Computed values

## HfTi3N in Pmn21
r²SCAN+DMFT at 600 K with a fixed double counting results
magnetic ions' share of the states at the poorer edge of the gap by DMFT, taken as 0 if there is no gap or a wide band sets it: 0.00 %
electronic heat capacity coefficient by DMFT: 8.0 mJ/(mol K²)

## GdCo2Ni2B in Cmm2
PBEsol+DMFT at 600 K with a fixed double counting results
magnetic ions' share of the states at the poorer edge of the gap by DMFT, taken as 0 if there is no gap or a wide band sets it: 0.00 %
electronic heat capacity coefficient by DMFT: 25.86 mJ/(mol K²)

## RuO2 in P42/mnm, double counting: following, bands: pbesol, kelvin: 600
PBEsol+DMFT at 600 K results
magnetic ions' share of the states at the poorer edge of the gap by DMFT, taken as 0 if there is no gap or a wide band sets it: 0.00 %
electronic heat capacity coefficient by DMFT: 14.7 mJ/(mol K²)
experiment: RuO2 (P42/mnm): Sommerfeld coefficient 5.13 mJ/(mol K²) (from 1.1 to 10 K, from the heat capacity, on a single crystal)

## ScHf4TaGe4 in P4/m
r²SCAN+DMFT at 600 K with a fixed double counting results
magnetic ions' share of the states at the poorer edge of the gap by DMFT, taken as 0 if there is no gap or a wide band sets it: 0.00 %
electronic heat capacity coefficient by DMFT: 17.92 mJ/(mol K²)

## NdCoIn₂ in Pmma, double counting: fixed, bands: r2scan, kelvin: 600
r²SCAN+DMFT at 600 K with a fixed double counting results
remark: 4f levels left out
magnetic ions' share of the states at the poorer edge of the gap by DMFT, taken as 0 if there is no gap or a wide band sets it: 0.00 %
electronic heat capacity coefficient by DMFT: 21.6 mJ/(mol K²)

## Ni₂CoS₆ in P3̄, double counting: fixed, bands: r2scan, kelvin: 600
r²SCAN+DMFT at 600 K with a fixed double counting results
magnetic ions' share of the states at the poorer edge of the gap by DMFT, taken as 0 if there is no gap or a wide band sets it: 0.00 %
electronic heat capacity coefficient by DMFT: 31.5 mJ/(mol K²)

## Ti₂PbC MAX phase
r²SCAN+DMFT at 600 K with a fixed double counting results
magnetic ions' share of the states at the poorer edge of the gap by DMFT, taken as 0 if there is no gap or a wide band sets it: 0.00 %
electronic heat capacity coefficient by DMFT: 5.76 mJ/(mol K²)

## YCoIn₂ in Imma
r²SCAN+DMFT at 600 K with a fixed double counting results
magnetic ions' share of the states at the poorer edge of the gap by DMFT, taken as 0 if there is no gap or a wide band sets it: 0.00 %
electronic heat capacity coefficient by DMFT: 27.6 mJ/(mol K²)

## Co2Si3 in Pcca
PBEsol+DMFT at 600 K with a fixed double counting results
magnetic ions' share of the states at the poorer edge of the gap by DMFT, taken as 0 if there is no gap or a wide band sets it: 0.00 %
electronic heat capacity coefficient by DMFT: 6.90 mJ/(mol K²)

## Cs₂Ni₃Te₄ in Ibam, double counting: fixed, bands: pbesol, kelvin: 600
PBEsol+DMFT at 600 K with a fixed double counting results
magnetic ions' share of the states at the poorer edge of the gap by DMFT, taken as 0 if there is no gap or a wide band sets it: 0.00 %
electronic heat capacity coefficient by DMFT: 26.1 mJ/(mol K²)

## ZrTi₄N in C2/c
PBEsol+DMFT at 600 K with a fixed double counting results
magnetic ions' share of the states at the poorer edge of the gap by DMFT, taken as 0 if there is no gap or a wide band sets it: 0.00 %
electronic heat capacity coefficient by DMFT: 11.52 mJ/(mol K²)

## Ti₂Cr₂AlC₃ MAX phase, double counting: fixed, bands: pbesol, kelvin: 600
PBEsol+DMFT at 600 K with a fixed double counting results
magnetic ions' share of the states at the poorer edge of the gap by DMFT, taken as 0 if there is no gap or a wide band sets it: 0.00 %
electronic heat capacity coefficient by DMFT: 21.6 mJ/(mol K²)

## Hf₆NiBi₂ in P6̄2m
r²SCAN+DMFT at 600 K with a fixed double counting results
magnetic ions' share of the states at the poorer edge of the gap by DMFT, taken as 0 if there is no gap or a wide band sets it: 0.00 %
electronic heat capacity coefficient by DMFT: 12.06 mJ/(mol K²)

## Ti₈C₄N₃ in C2/m
PBEsol+DMFT at 600 K with a fixed double counting results
magnetic ions' share of the states at the poorer edge of the gap by DMFT, taken as 0 if there is no gap or a wide band sets it: 0.00 %
electronic heat capacity coefficient by DMFT: 14 mJ/(mol K²)

## Co2GaAs in P21, double counting: fixed, bands: r2scan, kelvin: 600
r²SCAN+DMFT at 600 K with a fixed double counting results
magnetic ions' share of the states at the poorer edge of the gap by DMFT, taken as 0 if there is no gap or a wide band sets it: 0.00 %
electronic heat capacity coefficient by DMFT: 2.0 mJ/(mol K²)

## ScNi₄Au in F4̄3m
r²SCAN+DMFT at 600 K with a fixed double counting results
magnetic ions' share of the states at the poorer edge of the gap by DMFT, taken as 0 if there is no gap or a wide band sets it: 0.00 %
electronic heat capacity coefficient by DMFT: 15.24 mJ/(mol K²)

## VFeAl in Imma, double counting: fixed, bands: r2scan, kelvin: 600
r²SCAN+DMFT at 600 K with a fixed double counting results
magnetic ions' share of the states at the poorer edge of the gap by DMFT, taken as 0 if there is no gap or a wide band sets it: 0.00 %
electronic heat capacity coefficient by DMFT: 21.6 mJ/(mol K²)

## Sc₂Co₂NiCuIn₂ in P4̄m2, double counting: fixed, bands: r2scan, kelvin: 600
r²SCAN+DMFT at 600 K with a fixed double counting results
magnetic ions' share of the states at the poorer edge of the gap by DMFT, taken as 0 if there is no gap or a wide band sets it: 0.00 %
electronic heat capacity coefficient by DMFT: 24.8 mJ/(mol K²)

## Ti3Mn2C in R32, double counting: fixed, bands: pbesol, kelvin: 600
PBEsol+DMFT at 600 K with a fixed double counting results
magnetic ions' share of the states at the poorer edge of the gap by DMFT, taken as 0 if there is no gap or a wide band sets it: 0.00 %
electronic heat capacity coefficient by DMFT: 31.8 mJ/(mol K²)

## YCo2B6 in Immm
PBEsol+DMFT at 600 K with a fixed double counting results
magnetic ions' share of the states at the poorer edge of the gap by DMFT, taken as 0 if there is no gap or a wide band sets it: 0.00 %
electronic heat capacity coefficient by DMFT: 7.2 mJ/(mol K²)

## Ti₄NiBi₂ in I4/mcm
PBEsol+DMFT at 600 K with a fixed double counting results
magnetic ions' share of the states at the poorer edge of the gap by DMFT, taken as 0 if there is no gap or a wide band sets it: 0.00 %
electronic heat capacity coefficient by DMFT: 30.73 mJ/(mol K²)

## Ti4GeSi7 in I212121
PBEsol+DMFT at 600 K with a fixed double counting results
magnetic ions' share of the states at the poorer edge of the gap by DMFT, taken as 0 if there is no gap or a wide band sets it: 0.00 %
electronic heat capacity coefficient by DMFT: 13.0 mJ/(mol K²)

## BaNi₂Zn₉ in I4₁/amd
r²SCAN+DMFT at 600 K with a fixed double counting results
magnetic ions' share of the states at the poorer edge of the gap by DMFT, taken as 0 if there is no gap or a wide band sets it: 0.00 %
electronic heat capacity coefficient by DMFT: 17 mJ/(mol K²)

## Ti₂NbSi in P4₂/n, double counting: fixed, bands: r2scan, kelvin: 600
r²SCAN+DMFT at 600 K with a fixed double counting results
magnetic ions' share of the states at the poorer edge of the gap by DMFT, taken as 0 if there is no gap or a wide band sets it: 0.00 %
electronic heat capacity coefficient by DMFT: 7.72 mJ/(mol K²)